Computed values

crystal, space group, system, method, remark, result, lab value
CoSi2(110)/1L PtSe2 contact, -, -, r²SCAN+rVV10, -, unrelaxed work of separation 0.935 J/m²; spacing 2.37 Å; work function of the contact 5.05 eV; change of vacuum level on adding the sheet -0.121 eV, -
NiSi2, Cmce, -, rVV10, -, volume 13 Å³/atom, NiSi2 (Fm-3m): volume 13.17 Å³/atom (diffraction)
rhombohedral MnTiF6·6H2O, No. 148, -, r²SCAN+U+rVV10, -, field gradient Vzz (Mn) -0.35 ×10²¹ V/m²; field gradient's asymmetry (Mn) 0.00; quadrupole coupling size (Mn) 2.77 MHz; highest NQR line (Mn) 0.832 MHz; field gradient Vzz (Ti) 0.32 ×10²¹ V/m²; field gradient's asymmetry (Ti) 0.00, -
monoclinic Cu2MgV2O8, No. 14, -, DFT-r2SCAN, -, theoretical band gap 1.2 eV, -
triclinic Ag8Cu, No. 2, "(001) surface plane, 18.3 Å thin film", DFT-HSE06, doubtful: it includes the strain energy of another functional's geometry, surface energy 0.9 J/m2, -
orthorhombic Rb2SeS2, No. 36, -, r²SCAN+rVV10 shifted to the HSE06 gap, -, refractive index at long wavelengths 2.09; electronic permittivity 4.36; refractive index at 589 nm 2.31; birefringence at long wavelengths 0.438; birefringence at 589 nm 0.614; onset of direct absorption at 1 per μm 2.14 eV, -
T′-phase La2CuO4, -, -, DFT-HSE06, -, electronic permittivity 4.75; refractive index 2.18; birefringence 0.252; reflectance below the gap 0.138; electronic polarisability 13.3 Å³ per formula unit, La2CuO4 (Cmce): electronic permittivity 5
RaFe2AmO5, P4/nmm, -, r²SCAN+U, -, magnetic moment 0.1 μB/atom, -
monoclinic Ca2SbN3, No. 15, -, HSEsol+SOC, -, highest zone-centre vibration of the computed cell 692.5 cm⁻¹, -
C5H6ClN3O3, P21/c, -, r²SCAN+rVV10, -, energy above hull 417 meV/atom; cohesive energy 4.52 eV/atom; density 1.78 g/cm³, -
monoclinic Cs2(O2)Cl, No. 12, -, r²SCAN+rVV10, -, effective density of valence states at 300 K 3.9e+20 per cm³; distance to the next valence band of its spin 2.62 eV; distance to the valence top of the other spin 0.45 eV, -
hexagonal C3H3Br2Cu2N3, No. 186, -, r²SCAN+rVV10 shifted to the HSE06 gap, -, refractive index at long wavelengths 2.10; electronic permittivity 4.42; refractive index at 589 nm 2.45; birefringence at long wavelengths 0.072; birefringence at 589 nm 0.129; onset of direct absorption at 1 per μm 2.01 eV, -
rhombohedral Na3Pu3SnS8, No. 166, 119Sn Mössbauer parameters, DFT-r2SCAN, -, isomer shift against CaSnO3 or SnO2 (Sn) 1.40 mm/s; quadrupole splitting (Sn) 0.11 mm/s; field gradient Vzz (Sn) -1.32 ×10²¹ V/m²; field gradient's asymmetry (Sn) 0.00, -
cubic Ba2HfZrS6, No. 225, -, HSE06 + SOC, -, undoped Seebeck coefficient (600 K) -554 μV/K; undoped Seebeck coefficient (900 K) -376 μV/K, -
orthorhombic AgNiSnS4, No. 74, -, DFT-r2SCAN, -, magnetic moment 0.1 μB/atom, -
orthorhombic Sr3Sn2Si2, No. 71, -, DFT-r2SCAN, -, reflectance (450 nm) 44 %; reflectance (550 nm) 33 %; reflectance (633 nm) 29 %; reflectance (650 nm) 28 %, -
monoclinic Ti2Pd5, No. 15, "(001) surface plane, 7.1 Å thin film", DFT-PBEsol, -, surface energy 2.0 J/m2, -
triclinic BiZn2VO6, No. 2, -, DFT-r2SCAN, -, mean on site force constant (Bi) 225 N/m; mean on site force constant (Zn) 154 N/m; mean on site force constant (V) 774 N/m; mean on site force constant (O) 214 N/m, -
triclinic C14H20N2O10, No. 2, -, r²SCAN+rVV10, -, elastic constant (C24) -6.5 GPa; elastic constant (C25) -0.6 GPa; elastic constant (C26) 11.8 GPa; elastic constant (C34) 1.5 GPa; elastic constant (C35) -2.8 GPa; elastic constant (C36) -1.9 GPa, -
LaMg2Cu9, P63/mmc, -, DFT-r2SCAN, -, electron phonon coupling lambda 0.33; three lowest branches share of lambda 15 %; superconducting temperature 0.00 K; superconducting temperature anisotropic 0.00 K; Sommerfeld coefficient with phonon enhancement 16 mJ/(K² mol of formula units); states of both spins at Fermi level 0.43 per eV per atom, -
tetragonal Nb4W5Mo, No. 123, -, DFT-r2SCAN, -, states at the Fermi level 0.44 per eV per atom, -
tetragonal La5AgIn4, No. 123, -, DFT-r2SCAN, -, shear modulus 22.1 GPa; Young's modulus 57.9 GPa; Poisson ratio 0.31; density 6.92 g/cm³; hydrostatic bulk modulus 49.8 GPa; universal anisotropy index 1.8, -
hexagonal YPt2Sn, No. 194, -, DFT-r2SCAN, -, bulk modulus 141 GPa, -
KFeBr3, Pnma, at 300 K, r²SCAN+U+rVV10, -, median speed (heat carriers along the worst direction) 1.4 km/s; median lifetime (heat carriers along the worst direction) 9.1 ps, -
orthorhombic CdGeN2, No. 33, -, DFT-r2SCAN, -, elastic constant (C44) 76.8 GPa; elastic constant (C55) 57.9 GPa; elastic constant (C66) 83.9 GPa, -
hexagonal Sc3IrIn3Si2, No. 189, -, DFT-r2SCAN, -, colour CIELAB (L*) 74; colour CIELAB (a*) 5; colour CIELAB (b*) -5; colour CIELAB (C*) 7, -
θ-Al2O3, No. 12, Si dopant on an Al site next to a Si dopant on an Al site (Si_Al–Si_Al), DFT-HSE06, -, transition level above valence band (+2/0) 5.27 eV; transition level below conduction band (+2/0) 1.29 eV; transition level above valence band (0/-2) 6.26 eV; transition level below conduction band (0/-2) 0.31 eV, -
amorphous Hf30.5Y3.4O66.1, -, -, DFT-r2SCAN, a learned potential made the glass, static dielectric constant 20.2, -
BeMnO2, P3121, -, r²SCAN+U, -, theoretical band gap 3.1 eV, -
Ta3AlC2, P63/mmc, -, DFT-r2SCAN, -, shear modulus 170 GPa; Young's modulus 412 GPa, -
Ba3Sc2MoO9, P-3m1, at 300 K, DFT-r2SCAN, -, lattice thermal conductivity 4.9 W/(m K); isotopically pure lattice thermal conductivity 4.9 W/(m K); lattice thermal conductivity in 100 nm grains 3.6 W/(m K); lattice thermal diffusivity 2.0 mm²/s; isochoric heat capacity 2.42 MJ/(m³ K); heat capacity weighted anharmonic linewidth percent of frequency 2.3, -
tetragonal Al3NP2, No. 115, uniaxial [001] strain of +3%, r²SCANh, -, theoretical band gap 1.0 eV, -